zinc-blende ZnO | rSCAN | computed smallest direct gap: 1.153 eV [experiment: band gap = 3.27 eV (zinc blende)]
MgZn2Se3 (I-4m2) | HSE06@PBE | computed smallest direct gap: 2.677 eV
wurtzite cadmium sulphide (P6_3mc) | HSE06@PBE | computed smallest direct gap: 2.112 eV [experiment: band gap = 2.4 eV (bulk)]
Ti3SiO8 (C2/m), +2% biaxial strain in the (001) plane, other dimensions held | GW (G₀W₀@PBE) | computed smallest direct gap: 2.747 eV
ordered Sc0.5Al0.5N (P-4m2), on the lattice of GaAlN2 | HSE06 | computed smallest direct gap: 4.237 eV
vacancy-ordered double perovskite Cs2PbCl6 (Fm-3m) | GW (G₀W₀@PBE) | computed smallest direct gap: 3.079 eV
delafossite silver indium oxide, at 16 GPa | HSE06@PBE | computed smallest direct gap: 2.905 eV [experiment: AgInO2 (3-layer polytype, R-3m) at ambient pressure: smallest direct gap = 3.0 eV (powder, diffuse reflectance)]
silicon carbide (P-6m2), -1.5% biaxial strain in the (0001) plane, other dimensions held | LDA | computed smallest direct gap: 1.908 eV [experiment: unstrained SiC (3C, F-43m): smallest direct gap = 6.0 eV (298 K)]